Calculated properties

Compound; Space group; System; Method; Remark; Result; experiment
MgCdSe2; Pc; at 300 K; r2SCAN+rVV10; -; "lattice heat conductivity 3.0 W/m·K; lattice thermal conductivity without isotope scattering 3.1 W/m·K; lattice thermal conductivity at a grain size of 100 nm 2.0 W/m·K; lattice thermal diffusivity (D_lat) 2.0 mm²/s; C_V/V 1.51 MJ/(m³ K); heat-capacity-weighted relative anharmonic linewidth (% of phonon frequency) 2.0"; -
tetragonal GaAl2As2Sb; #119; -; r²SCAN; doubtful: the result may have an error that comes from the set-up or the analysis; minimum optical phonon frequency ω_min at the Γ point (imaginary modes negative) 72.21 cm⁻¹; -
monoclinic BaGa2Ge2O8; #14; -; r²SCAN; -; "E above hull 0.0 meV/atom; E_coh 5.15 eV/atom; volumetric mass density 4.45 g/cc"; -
tetragonal Ba3SiS5; #140; electron carriers; r2SCAN + SOC; -; largest ratio of power factor to scattering time at 300 K with a thermopower of at least 100 μV/K in magnitude 5.7 ×10¹⁰ W/(m K² s); -
CaCu6Ge2; Cmcm; (112) surface; r²SCAN; perhaps lowered by a distortion; surface energy γ 1.12 J/m2; -
tetragonal Co2PdPtSi2; #99; -; r²SCAN; -; "elastic shear modulus 62.3 GPa; E 170 GPa; Poisson's ratio σ 0.37; volumetric mass density 10.5 g/cc; modulus of hydrostatic compression 211 GPa"; -
triclinic Na4Cu(P3O9)2·4H2O; #2; -; r²SCAN; -; ΔE_f -1.92 eV/atom; -
monoclinic C3BrN; #11; P = 1 GPa; DD-r2SCANH; -; calculated band gap 5.95 eV; -
monoclinic PdAu3Zn2; #12; -; r²SCAN; -; "distance between the nearest gold and zinc atoms 2.58 Å; distance between the nearest palladium and zinc atoms 2.65 Å"; -
orthorhombic La2Mg2In3; #63; -; r²SCAN; -; "color coordinate L* 81; a* coordinate in CIELAB color space -2; CIELAB b* 5; chroma in the CIE L*a*b* colour space 5"; -
tetragonal Zr2Ru3In; #123; -; r²SCAN; -; average interband dielectric loss factor ε″ over the 800–2500 nm band 14; -
Sr2ZrTiO6; Fm-3m; -; r²SCAN; -; "B/G ratio 1.70; longitudinal sound velocity 7.79 km s⁻¹; transverse wave speed c_T 4.48 km s⁻¹; mean acoustic wave velocity 4.97 km s⁻¹; Debye characteristic temperature 629 K; κ_L,min 1.7 W/m·K"; -
hexagonal AgNiS2; #194; -; PBEsol+DMFT; -; "largest long-lived d-shell local moment in the paramagnetic state 0.258 μB; max. instantaneous d moment 1.138 μB; quasiparticle mass enhancement 1/Z 1.332"; -
tetragonal BaCaSb(001) surface; #129; d_slab = 17.6 Å; HSE; doubtful: it includes the strain energy of another functional's geometry; surface energy γ 0.25 J/m2; -
orthorhombic La3Pd; #62; -; r²SCAN; -; ρλ along the worst axis 33.5 ×10⁻¹⁶ Ω m²; -
4H-SiC; P63mc; Ti on Si's site next to a vacancy of Si; HSE; "Ti_Si–v_Si(-4) may not be converged; Ti_Si–v_Si can rearrange into a lower defect; shallow levels aren't counted"; q_min (most negative stable charge) -4 e; -
tetragonal Fr2PoBr4Cl2; #139; -; r2SCAN+rVV10; -; "mean Bader atomic volume of francium 42.1 Å3; mean Bader atomic volume of polonium 19.7 Å3; mean Bader atomic volume of bromine 38.1 Å3; mean Bader atomic volume of chlorine 33.6 Å3"; -
tetragonal Ti3Si2; #127; -; r²SCAN; -; "imaginary part of the interband dielectric function at 0.5 eV 39; imaginary part of the interband dielectric function at 0.75 eV 35; imaginary part of the interband dielectric function at 1 eV 32; imaginary part of the interband dielectric function at 1.25 eV 24; imaginary part of the interband dielectric function at 1.5 eV 21; imaginary part of the interband dielectric function at 2 eV 18"; -
C12H4I4O2S4; P-1; at 2 GPa; rVV10; -; average volume per atom 15.3 A^3/atom; C12H4I4O2S4 (P-1) at ambient pressure: volume = 17.76 Å³/atom (300 K, diffraction)
La2B4O9; P-1; -; HSE; -; average volume per atom 10.3 A^3/atom; -
orthorhombic ordered BaSe0.25Te0.75; #65; neutral Ba vacancy (next to 2 Se and 4 Te), relative to the pure elements, supercell of 32 atoms; r²SCAN; -; formation enthalpy 6.84 eV; -
tetragonal Ba3AsClBr2; #123; -; r2SCAN+rVV10; doubtful: it includes the strain energy of another functional's geometry; ΔE_f -2.30 eV/atom; -
cubic Mg6AlO8; #225; -; r2SCAN+rVV10; -; "volumetric mass density 3.47 g/cc; formation energy ΔE_cp relative to the most competing phases 112 meV/atom; E_coh 5.38 eV/atom; total DOS at the Fermi energy 0.39 per eV per atom"; -
LaOF(100) on top of Cs2PtC2(10-10); -; -; r2SCAN+rVV10; -; "separation work 0.693 J/m2; minimum distance across the interface d_min 2.80 Å; interfacial dipole shift 1.40 eV"; -
hexagonal Zn2Ti3O8; #186; -; r²SCAN; -; "elastic shear modulus 56.3 GPa; E 151 GPa; Poisson's ratio σ 0.35; volumetric mass density 4.72 g/cc; modulus of hydrostatic compression 156 GPa; universal anisotropy index A^U 3.1"; ZnTi1.5O4 (alloy, spinel, Fd-3m): density = 4.52 g/cm³ (X-ray density)
monoclinic ordered Hf0.6Ti0.4S2; #12; two-dimensional structure, layer count 1; r²SCAN; -; calculated smallest direct gap 0.792 eV; -
cubic ordered CdTe0.75Se0.25; #215; -; HSE06 + SOC; -; "σ/τ (undoped, 600 K) 4e-05 ×10¹⁸ per Ω m s; σ/τ (undoped, 900 K) 0.0032 ×10¹⁸ per Ω m s"; -
CaIrN; P42/mmc; -; r²SCAN; -; "imaginary part of the interband dielectric function at 3 eV 12; imaginary part of the interband dielectric function at 5 eV 4.0"; -
alpha-NaTiO(PO4); -; at T = 300 K; r²SCAN; -; "κ_L ∥ a (within one 100 nm grain) 2.2 W/m·K; b-axis κ_ph within one 100 nm crystallite 2.2 W/m·K; lattice thermal conductivity κ_L of an individual 100 nm crystallite along the c axis 2.6 W/m·K"; -
monoclinic GaAl2P3; #9; P on the Ga site; r2SCAN with HSE06 band edges; -; "zero-phonon line for hole capture in charge state +1 1.18 eV; Franck–Condon shift for hole capture at charge +1 0.30 eV; mean energy of the phonons coupled to hole capture by a centre of charge +1 37 meV; Huang–Rhys factor (lower bound) for hole capture in the +1 charge state 8.0; classical barrier for nonradiative hole capture in charge state +1 0.65 eV; PL band maximum ħω_max for radiative capture of a VBM hole in charge state +1 0.88 eV"; -
monoclinic Zn2Mn(PO4)2; #14; at T = 300 K; r2SCAN+U; -; "phonon thermal conductivity along the a axis 2.3 W/m·K; lattice thermal conductivity κ_l in the b direction 1.6 W/m·K; lattice thermal conductivity along the c axis 2.2 W/m·K"; -
NaNi2CoF8; Cmmm; -; HSE; -; "magnitude of the largest Co magnetic moment within atomic spheres 3.20 μB; magnitude of the largest Ni magnetic moment within atomic spheres 1.74 μB"; -